Crystal & Space group & System & experiment & Theory & Remark & Result \\
\hline
scheelite-type ScVO4 & I41/a & - & highest zone-centre phonon 826.1 cm⁻¹ (powder, Raman) & r2SCAN, harmonic & - & lowest zone-center optical phonon frequency from r2SCAN (imaginary modes shown as negative) 185 cm⁻¹; r2SCAN frequency of the highest-lying Γ phonon before the LO-TO correction 839 cm⁻¹; softest cell-doubling zone-boundary phonon in r2SCAN (imaginary frequencies given as negative) 89 cm⁻¹; largest-magnitude imaginary frequency in the r2SCAN phonon spectrum (shown as negative, 0 if none) 0 cm⁻¹; maximum phonon energy ħω_max (r²SCAN) 916 cm⁻¹; average phonon frequency (r2SCAN) 402 cm⁻¹ \\
monoclinic WMnMg2O6 & No. 14 & no spin & - & GAM & - & V/N 10.2 A^3/atom \\
Fe7Ge4 & Cmcm & - & - & DFT (r2SCAN) & the magnetic order is undecided & net spin moment 1.14 μB/atom \\
V2O5 & Pnma & V vacancy, site 4c at 0.37 0.25 0.02 & - & r2SCAN+rVV10 with HSE06 band edges & further charges may be stable & trap level Et − Ev (+3/+2) 0.52 eV; trap depth Ec − Et (+3/+2) 3.04 eV; trap level Et − Ev (+2/0) 1.50 eV; trap depth Ec − Et (+2/0) 2.06 eV; trap level Et − Ev (0/-1) 1.81 eV; trap depth Ec − Et (0/-1) 1.75 eV \\
rhombohedral Hf6ON & No. 148 & - & - & DFT (r2SCAN) & - & square root of the per-axis mean-square displacement (MSD) of Hf at 0 K 0.029 angstrom; square root of the per-axis mean-square displacement (MSD) of O at 0 K 0.052 angstrom; square root of the per-axis mean-square displacement (MSD) of N at 0 K 0.050 angstrom \\
orthorhombic NH4MoO6I & No. 33 & - & - & r2SCAN+U & - & N–H nearest-neighbor distance 1.02 angstrom; Mo–O nearest-neighbor distance 1.71 angstrom; I–O nearest-neighbor distance 1.81 angstrom \\
tetragonal BiNiRhSrSb & No. 129 & +4.5% shear strain between [100] and [001] & - & DFT-PBEsol & - & density of states within about 0.2 eV of the Fermi energy 0.681 states/eV per atom; τ 1.365 GPa \\
V6CoIr & Pm-3 & - & - & DFT (r2SCAN) & - & Co quadrupolar coupling magnitude 0.964 MHz; highest nuclear quadrupole resonance frequency of cobalt 0.192 MHz \\